DFT results

When the orthorhombic perovskite CaVO3(100) surface (10.6 Å thin film) is calculated with PBEsol, the magnetization M is 0.1 μB per atom. When a slab cut parallel to the (100) plane of CoPt2Ni4 (approximately 8 Å thick, indexed in the ordered unit cell, with Pd on the outermost Pt sites) is calculated with r2SCAN, the magnetization M is 0.9 μB per atom. We ran WC on D03 Fe3Ge (+3% (110) biaxial strain) and found that its magnetization M is 1.5 μB per atom. In experiments on unstrained Fe3Ge (Fm-3m), the saturation moment per atom is 1.323 μB (saturation magnetisation). When orthorhombic Au2Ga3Al (space group C2221, #20) is calculated with r2SCAN, the magnetization M is 0.0 μB per atom. We ran r2SCAN on monoclinic Ti3CoZn (space group P21/m, #11) and found that its magnetization M is 0.0 μB per atom. When tetragonal SrNd2B15H2 (space group P4/mmm, #123) is calculated with r2SCAN (remark: 4f moments left out), the magnetization M is 0.0 μB per atom. We ran r2SCAN+U on γ-MnO2 (space group C2/m) and found that its magnetization M is 0.3 μB per atom. We ran r2SCAN on SnReF6 (space group R-3) and found that its magnetization M is 0.4 μB per atom. We ran HSE06 on rhombohedral Ba3Al2Te6 (space group R-3c, #167) and found that its magnetization M is 0.0 μB per atom. When tetragonal Cr2Fe5 (space group I4/mmm, #139) is calculated with r2SCAN, the magnetization M is 0.0 μB per atom. When monoclinic Ba3(O2)4 (space group C2/m, #12) is calculated with r2SCAN, the magnetization M is 0.0 μB per atom. We ran r2SCAN on orthorhombic K2EuTa5O15 (space group Pbam, #55) and found that its magnetization M is 0.3 μB per atom.